- CuAl2-type NiTa2 in I4/mcm, tetragonal: G₀W₀@r2SCAN τ_e at 2 eV (G₀W₀) 5.3 fs, G0W0 electron inelastic scattering length at 2 eV 1.8 nm, G0W0 electron inelastic scattering length at 5 eV 0.5 nm, τ_h at 2 eV (G₀W₀) 5.4 fs, G0W0 hole inelastic mean free path at 2 eV 1.2 nm
- GaY2Si2 in Immm, orthorhombic: r2SCAN bare conduction-electron plasma energy E_p 4.40 eV, lowest principal unscreened plasma frequency 3.12 eV, lowest plasmon frequency 14.76 eV, α_s (opaque sample) 46 %, visible light transmittance of a 10 nm film 23 %, spectral width of the hyperbolic regime 0.00 eV
- cadmium orthosilicate (Cd2SiO4) in Pnma, orthorhombic: a search for surface states (r2SCAN) (remark: may differ on a face or cut of like energy) calculated energy depth to which empty surface states extend into the bandgap 0.00 eV, calculated extent of occupied surface states into the band gap 0.36 eV, calculated portion of the bandgap spanned by surface states 0.36 eV
- Al2Ir2Sr in I4/mmm, tetragonal: r2SCAN D(E_F) with spin-orbit interaction 0.45 per eV per atom
- Cs2RbScBr6 in Pmmn: r2SCAN+rVV10 electron effective mass along [100] 4.0 m_0, effective electron mass in the b direction 4.5 m_0, electron mass parallel to the c-axis 5.7 m_0
- potassium cyanide (KCN) in R3m, rhombohedral: a fit to the RPA's screening (on r2SCAN's bands) range-separation parameter 1.37 Å⁻¹
- C3Sb4 in P6/m, hexagonal: r2SCAN+rVV10 mass per unit volume 5.61 g cm⁻³, ΔE vs. competing phases 691 meV/atom, E_coh 4.21 eV/atom, N(E_F) 0.37 per eV per atom
- 4H-SiC in P63mc, interstitial Pd, in the growth that favours it most: r2SCAN with HSE06 band edges (remark: further charges may be stable) midgap formation energy 8.65 eV
- Sr4AsS2Cl in I4/mmm, tetragonal: r2SCAN+rVV10 V_zz(As) -3.29 ×10²¹ V/m², EFG asymmetry (As) 0.00, absolute value of the nuclear quadrupole coupling constant of arsenic 24.7 MHz, highest NQR transition frequency for As 12.4 MHz, V_zz(S) 0.38 ×10²¹ V/m², EFG asymmetry (S) 0.00
- AuAg2RbSe2 in Pnnm, orthorhombic: r2SCAN+rVV10 ΔE_hull 59 meV/atom, E_coh 3.17 eV/atom, mass per unit volume 6.79 g cm⁻³, heat of formation with spin-orbit effects included -0.431 eV/atom
- AlNi4Sr2Ge3 in P-4m2, tetragonal, neutral vacancy on the germanium sublattice (V_Ge) (4-fold site), 30-atom supercell: r2SCAN electronic density of states near the Fermi level (within about 0.4 eV) 0.656 states/eV per atom
- interface between largely disordered Sr3Ni and amorphous Al2O3: r2SCAN with HSE06 band edges (remark: a learned potential made the glass; doubtful) p-SBH 5.563 eV
- SnGaSc4N2 in P-6m2, hexagonal: r2SCAN worst-axis ρ_0λ 63.4 ×10⁻¹⁶ Ω m²
- C4H14Cl4HgN2 in P21/c, monoclinic: r2SCAN+rVV10 shifted to the HSE06 gap refractive index at 589 nm normal to the ab plane 1.79, n (E ∥ b, λ = 589 nm) 1.81, real part of the refractive index for E ∥ a at 589 nm 1.82
- chlorine azide (N3Cl) in Cmc21, orthorhombic, at a pressure of 1 GPa: r2SCAN+D3(BJ) electron band mass 1.37 m_0
- chalcopyrite cadmium germanium diphosphide in I-42d, tetragonal: WC (remark: doubtful: it includes the strain energy of another functional's geometry) formation energy -0.10 eV/atom [experiment: formation enthalpy -97.2 kJ/mol]
- violarite (Ni2FeS4) in Fd-3m, cubic: PBEsol formation energy -0.50 eV/atom
- NpInRbCl6 in P42nm, tetragonal: r2SCAN+U VBM offset between the two spin channels 0.07 eV, E_CBM(opposite spin) − E_CBM 0.72 eV
- benitoite-type MgKP3O9, magnesium self-interstitial (Mg_i): r2SCAN with HSE06 band edges (remark: further charges may be stable) unpaired-electron count n_unp at a net charge of +2 0.00, unpaired-electron count n_unp at a net charge of +1 1
- C24H22I6S6 in P-1: r2SCAN+rVV10 ΔE_hull 130 meV/atom, E_coh 4.54 eV/atom, mass per unit volume 2.42 g cm⁻³, heat of formation with spin-orbit effects included 0.009 eV/atom
- Ca2La3Sn3 in P63/mcm: r2SCAN elastic tensor component C11 99.7 GPa, elastic tensor component C12 33.1 GPa, elastic tensor component C13 15.7 GPa, elastic tensor component C33 80.0 GPa, elastic tensor component C44 25.6 GPa
- AgTbTe2 in P-421m, tetragonal, at T = 300 K: r2SCAN+rVV10 phonon frequency at 50% of cumulative κ_lat (grain size 100 nm) 32 cm-1, phonon frequency at 90% of cumulative κ_lat (grain size 100 nm) 96 cm-1
- CsCoO2 in Cmce: r2SCAN+U electron band mass 38.00 m_0
- AlVMn2 in Fm-3m, cubic: r2SCAN net spin moment 1.04 μB/atom [experiment: saturation moment per atom 0.4575 μB (polycrystal, 5 K, SQUID VSM magnetisation)]